First-principles data

Task: estimate the GW (G0W0@PBE) result for RbScGeCl6 (P312) (-2.25% biaxial strain in the (10-10) plane, other dimensions held).
Answer: calculated smallest direct gap 5.710 eV

Q: What does DFT-r2SCAN give for LuScO2 (R-3m)?
A: The luminous transmittance in daylight (10 nm film) is 64 %, the −Re(ε)/Im(ε) at a wavelength of 633 nm is 0.35, the reflectivity at 633 nm is 46 %, the reflectivity difference ΔR between polarisations at λ = 633 nm is 43 points, the mean interband contribution to Im ε between 800 and 2500 nm is 12.6 and the mean absorption cross section per unit volume of a small sphere in water at wavelengths from 700 to 1350 nm is 6.5 μm² per μm³.

Task: estimate the DFT-r2SCAN result for Zn2AlCr3S8 (R-3m) (at 600 K).
Answer: third-order force as a percentage of the second-order force for classical thermal displacements 22, percent 4-phonon contribution to τ⁻¹ of heat-carrying phonons 9 and percent of lattice heat conduction due to interband phonon tunneling 4

Task: estimate the DFT-r2SCAN result for Sc4GePSe2 (P2/m).
Answer: elastic stiffness C11 165 GPa, elastic stiffness C12 45.9 GPa, elastic stiffness C13 53.6 GPa, elastic stiffness C22 164 GPa, elastic stiffness C23 54.5 GPa and elastic stiffness C33 152 GPa

Q: What does r²SCAN+rVV10 give for GeH2SI2 (Cmc2_1)?
A: The unsigned quadrupole coupling constant (QCC) of H is 0.135 MHz, the frequency of the uppermost H NQR line is 0.105 MHz, the electric field gradient V_zz at S is 13.2 ×10²¹ V/m², the asymmetry parameter of the electric field gradient at S is 0.99, the unsigned quadrupole coupling constant (QCC) of S is 22.1 MHz and the frequency of the uppermost S NQR line is 12.8 MHz.

Task: estimate the HSE06 + spin-orbit coupling result for ordered CdTe0.2S0.8 (R3m).
Answer: intrinsic σ/τ along the a axis at 300 K 0.0031 ×10¹⁸ per Ω m s, intrinsic σ/τ along the a axis at 600 K 0.14 ×10¹⁸ per Ω m s, intrinsic σ/τ along the a axis at 900 K 0.61 ×10¹⁸ per Ω m s, undoped conductivity σ along lattice vector c divided by scattering time τ at 300 K 0.0017 ×10¹⁸ per Ω m s, undoped conductivity σ along lattice vector c divided by scattering time τ at 600 K 0.084 ×10¹⁸ per Ω m s and undoped conductivity σ along lattice vector c divided by scattering time τ at 900 K 0.37 ×10¹⁸ per Ω m s

Task: estimate the DFT-PBEsol result for Ta3Hg (Pm-3n) (remark: without LO-TO splitting).
Answer: top zone-centre optical mode 206 1/cm

Q: What does DFT-r2SCAN give for ScTaFe4 (F-43m)?
A: The Sc-3d N(E_F) per eV per Sc atom is 0.41, the Ta-5d N(E_F) per eV per Ta atom is 0.66 and the Fe-3d N(E_F) per eV per Fe atom is 0.43.

Task: estimate the DFT-r2SCAN result for TiMo3As4 (Pm).
Answer: imaginary dielectric function ε_2 (interband only) at 3 eV 16 and imaginary dielectric function ε_2 (interband only) at 5 eV 14

Q: What does optB86b-vdW give for Ba3Dy2P4S16 (Pbcn)?
A: The mean atomic volume is 24.5 Å³ per atom.
Experimentally, it has a volume of 24.72 Å³/atom (293 K, diffraction).

Task: estimate the DFT-r2SCAN result for CaBiO(PO4) (P-1) (at 600 K).
Answer: phonon thermal conductivity along the a axis 1.6 W/m·K, lattice thermal conductivity along the b axis 1.4 W/m·K and lattice thermal conductivity along [001] 1.6 W/m·K

Q: What does r²SCAN+rVV10 give for LiRhCl4 (P2/m)?
A: The E above hull is 27 meV/atom, the cohesive energy of the solid is 3.42 eV/atom and the theoretical density is 3.49 g/cc.

Task: estimate the r²SCAN+U result for BaCeI2Br2 (C2/c).
Answer: enthalpy of formation -2.09 eV/atom

Task: estimate the r²SCAN+rVV10 result for Cs2GeI2Cl4 (I4/mmm).
Answer: electric field gradient V_zz at Cs 3.13 ×10²¹ V/m², asymmetry parameter of the electric field gradient at Cs 0.00, unsigned quadrupole coupling constant (QCC) of Cs 0.259 MHz, frequency of the uppermost Cs NQR line 0.056 MHz, electric field gradient V_zz at Ge -1.75 ×10²¹ V/m² and asymmetry parameter of the electric field gradient at Ge 0.00

Task: estimate the DFT-r2SCAN result for the Ti3MoAl2 (10-10) surface (P-3m1) (11.6 Å film).
Answer: ⟨d_NN⟩ 2.671 Å, distance between the top and bottom atomic planes of the slab 10.23 Å and minimum interatomic distance 2.623 Å

Q: What does r²SCAN+U+rVV10 give for FeBr2·4H2O (P2_1/c)?
A: The mean atomic volume is 11.4 Å³ per atom.

Q: What does PET-OMat-S (machine-learned potential) give for ordered Ta0.875Nb0.125 (C2/m)?
A: The mean atomic volume is 18.3 Å³ per atom.

Q: What does DFT-r2SCAN give for Ba4LaO(BO3)3 (Cm)?
A: The theoretical density is 4.88 g/cc, the formation energy ΔE_cp relative to the most competing phases is 27 meV/atom and the cohesive energy of the solid is 6.37 eV/atom.

Task: estimate the DFT-HSE06 result for palladium dioxide (PdO2) (R-3m).
Answer: calculated E_g (direct) 3.01 eV and calculated SOC-corrected band gap 2.67 eV

Task: estimate the rev-vdW-DF2 result for a two-dimensional structure of ordered GeSe0.5Te0.5 (Pmc2_1) (2 layers).
Answer: cleavage energy E_cl 0.42 J/m2

Task: estimate the r²SCAN + spin-orbit coupling result for Cr3Ni12Al (P4/mmm).
Answer: spin-only saturation magnetization μ₀M_s 0.38 T

Q: What does DFT-r2SCAN give for Cs3RbPb5Po(CO3)4F4 (R3m)?
A: The theoretical density is 5.83 g/cc, the formation energy ΔE_cp relative to the most competing phases is 14 meV/atom, the cohesive energy of the solid is 4.69 eV/atom and the total density of states (TDOS) at E_F is 0.00 per eV per atom.

Q: What does r²SCAN with HSE06 band edges give for Pb on Bi's site in Bi2W2O9 (Pbcn) (in the growth that favours it most)?
A: The defect formation energy E^f for a mid-gap Fermi level is 0.83 eV.

Q: What does r²SCAN+rVV10 give for tetragonal TiAl3 (001) on an orthorhombic ZrGeTe4 (010) substrate (remark: this method failed a lab check: work of separation)?
A: The work of interfacial separation is 1.39 J/m2.